formula  symmetry  functional  atomic volume [A^3/atom]  observed
CsBi3Se5 (cesium bismuth selenide)  #62  r²SCAN+rVV10  32  volume 32.86 Å³/atom (293 K, diffraction)